Task: estimate the DFT (PBEsol) result for monoclinic CaRhSi2 (#11).
Answer: volume per atom 17.7 Å³/atom

Q: What does r2SCAN meta-GGA give for hexagonal LiAlAsCl7 (#186)?
A: The heat of formation is -1.45 eV per atom.

Task: estimate the DFT (PBEsol) result for ε-TiH2 (I4/mmm).
Answer: phonon-limited in-plane resistivity ρab at 300 K 24.33 μΩ-cm, phonon resistivity ρph parallel to c at T = 300 K 22.14 μΩ-cm, electron-phonon coupling strength λ 0.249 and electronic MFP λe (T = 300 K) 7.380 nm
When TiH2 (Fm-3m) is measured, the resistivity is 71 μΩ cm (polycrystal, 298 K, AC impedance at 10 Hz).

Q: What does r2SCAN+rVV10 give for rhombohedral ScCrO3 (scandium chromite) (#148)?
A: The magnetic moment per atom is 0.00 μB/atom.

Q: What does r2SCAN+rVV10 give for monoclinic K2HgI4 (#4)?
A: The bulk modulus B0 is 12 GPa.

Q: What does PET-OMAD-S (machine-learned potential) give for NbRh (P4/mmm)?
A: The volume per atom is 15.3 Å³/atom.
When it is measured, the volume is 15.38 Å³/atom (diffraction).

Task: estimate the r2SCAN meta-GGA result for Ho2AlGe2 (P4/mbm).
Answer: heat of formation -0.80 eV per atom

Q: What does r2SCAN+U give for tetragonal RbTlCrF4 (#119)?
A: The ρ_calc is 5.08 g/cm^3.

Q: What does HSE06 hybrid DFT give for rhombohedral Li2HfS3 (#148)?
A: The calculated direct band gap is 3.03 eV.

Task: estimate the PET-OMAD-S (machine-learned potential) result for B2 Mo0.5W0.5.
Answer: bulk modulus B0 279 GPa

Task: estimate the HSE06 hybrid DFT result for ScAsO4 (P2/c).
Answer: calculated band gap 4.55 eV

Q: What does DD-RSH-CAM with spin-orbit coupling give for rhombohedral Ba2BiTaO6?
A: The calculated DD-RSH-CAM minimum direct gap minus fundamental gap is 0.03 eV.

Q: What does DFT (PBEsol) give for rock-salt CaTe (Fm-3m) (at 4 GPa)?
A: The orientation-averaged phonon thermal conductivity at 300 K is 22.92 W m⁻¹ K⁻¹ and the directionally averaged lattice thermal conductivity at 300 K without isotope scattering is 24.96 W m⁻¹ K⁻¹.

Task: estimate the DFT (PBE) result for orthorhombic NbPtSi (#62).
Answer: ρ_calc 11.35 g/cm^3, signed distance to the hull of all other phases (positive above) -107 meV/atom, E_coh 6.50 eV per atom and density of states at the Fermi level 0.55 per eV per atom

Task: estimate the DFT (PBEsol) result for cubic CuAl2 (copper dialuminide) (#225) (lattice fixed to that of AuAl2).
Answer: mean NN distance 2.599 Å and average distance from the Cu site to its 8 nearest neighbors 2.599 Å

Task: estimate the HSE06 hybrid DFT result for Na3FeAgH6 (R-3m).
Answer: calculated direct band gap 3.39 eV